Q: What does vdW-DF-cx give for PtSnBr6 [R-3]?
A: The theoretical density is 5.74 g/cm³ and the formation energy with respect to competing phases is 55 meV/atom.

Q: What does PBEsol give for marcasite iron(II) disulfide (+3% strain applied along the [001] axis) (remark: without LO-TO splitting)?
A: The highest Γ-point phonon frequency is 476 cm⁻¹.
In the lab, unstrained FeS2 (Pnnm) shows a highest zone-centre phonon of 455 cm⁻¹ (Raman scattering).

Task: estimate the PBEsol result for tetragonal TaRhAl$_{2}$ [P4/mmm].
Answer: Debye temperature derived from elastic moduli 386.1 K

Q: What does r2SCAN+rVV10 give for delafossite LuAgO$_{2}$?
A: The theoretical density is 8.48 g/cm³, the formation energy with respect to competing phases is 10 meV/atom and the cohesive energy is 5.86 eV atom⁻¹.

Q: What does PBEsol give for trigonal BeCdSSe [P3m1]?
A: The cell length a is 3.798 angstrom, the cell length c is 6.579 angstrom, the theoretical density is 4.696 g/cm³, the mean distance to the closest neighbouring atom is 2.284 angstrom, the minimum first-shell distance around Be is 2.193 angstrom and the longest Be bond length in the first coordination shell is 2.269 angstrom.

Q: What does PBE give for tetragonal CsFe$_{2}$As$_{2}$ [I4/mmm]?
A: The volume is 23 Å³ per atom.

Task: estimate the r²SCAN result for trigonal CrAlSi [P3$_{2}$12] (nonmagnetic calculation).
Answer: theoretical density 4.72 g/cm³, cohesive energy 4.05 eV atom⁻¹ and D(E$_{F}$) 0.78 per eV per atom

Q: What does r²SCAN give for rhombohedral Eu$_{2}$IrSn [R3m]?
A: The net spin moment is 3.4 μB/atom.

Q: What does LDA give for cubic Sc$_{2}$Os$_{6}$C [Fm$\bar{3}$m]?
A: The theoretical density is 16.70 g/cm³ and the D(E$_{F}$) is 1.15 per eV per atom.

Q: What does PBEsol give for tetragonal SrPd$_{2}$Al$_{2}$ [I4/mmm]?
A: The net spin moment is 0.0 μB/atom.

Task: estimate the PBEsol result for WVN [R3m].
Answer: theoretical density 12.41 g/cm³, mean distance to the closest neighbouring atom 2.049 angstrom, cell length a 2.828 angstrom, cell length c 14.42 angstrom and average distance from the V site to its 3 nearest neighbors 2.017 angstrom

Q: What does PBEsol give for tetragonal Si$_{3}$HfCN$_{3}$ [P4mm]?
A: The calculated VBM–CBM gap is 0.0 eV.

Task: estimate the r²SCAN result for orthorhombic CaMg$_{4}$Pd [Cmcm].
Answer: formation energy -0.3 eV atom⁻¹

Task: estimate the PET-OMAD-S (machine-learned potential) result for tetragonal ordered Sn$_{0.5}$Si$_{0.5}$O$_{2}$ [I$\bar{4}$] (-0.5% biaxial strain parallel to (110)).
Answer: volume 18 Å³ per atom

Q: What does PBE give for tetragonal InZrF$_{5}$ [P4mm]?
A: The volume is 22 Å³ per atom.

Q: What does PBE give for Tm$_{2}$MgS$_{4}$ thiospinel?
A: The bulk elastic modulus is 65 GPa.